{"compound": "SrNiZnAl₂", "space_group": "I4mm, no. 107", "system": "lattice parameters set to SrPtZnAl₂ values", "method": "HSEsol", "calculated band gap [eV]": 0.00}
{"compound": "La3SbAs2", "space_group": "Immm", "method": "DFT-HSE06", "calculated band gap [eV]": 0.00}
{"compound": "Al₂BNP₂", "space_group": "Cm, no. 8", "system": "lattice parameters set to Ga₂BNP₂ values", "method": "DFT-HSE06", "calculated band gap [eV]": 1.19}
{"compound": "Sr3GeO4(O2)", "space_group": "Cmc21", "method": "DFT-HSE06", "calculated band gap [eV]": 4.58}
{"compound": "ZrNbC", "space_group": "P6̄2m, no. 189", "method": "DFT-HSE06", "calculated band gap [eV]": 0.00}
{"compound": "Ba₅Nb₃O₃F₂₀", "space_group": "P6₃/m, no. 176", "method": "DFT-r2SCAN", "calculated band gap [eV]": 1.36}
{"compound": "SmHoO₂Se", "space_group": "P2₁/m, no. 11", "method": "DFT-HSE06", "remark": "4f levels left out", "calculated band gap [eV]": 3.57}
{"compound": "La₂MoN₄", "space_group": "P2₁/c, no. 14", "method": "DFT-HSE06", "calculated band gap [eV]": 2.79}
{"compound": "layered perovskite rubidium lanthanum tantalate", "observed": "band gap 3.88 eV (powder, diffuse reflectance)", "method": "DFT-HSE06", "calculated band gap [eV]": 3.86}
{"compound": "YCoNiP₂", "space_group": "I4̄m2, no. 119", "method": "DFT-r2SCAN", "calculated band gap [eV]": 0.00}
{"compound": "Ba₃MnO₅", "space_group": "I4/mcm, no. 140", "method": "DFT-HSE06", "calculated band gap [eV]": 2.76}
{"compound": "Ba3V4O13", "space_group": "C2/c", "method": "DFT-HSE06", "calculated band gap [eV]": 4.57}
{"compound": "tetragonal thallium monoselenide", "space_group": "I4/mcm, no. 140", "system": "structure relaxed with r2SCAN+rVV10", "observed": "band gap 0.74 eV (298 K)", "method": "GLLB-SC", "calculated band gap [eV]": 0.28}
{"compound": "W₅N₆", "space_group": "P6₃/mcm, no. 193", "method": "DFT-r2SCAN", "calculated band gap [eV]": 0.00}
{"compound": "Cs₂KMg₂Br₇", "space_group": "I4/mmm, no. 139", "method": "DFT-HSE06", "calculated band gap [eV]": 4.50}
{"compound": "Na3Li3Sc2F12", "space_group": "Ia-3d", "method": "DFT-HSE06", "calculated band gap [eV]": 9.41}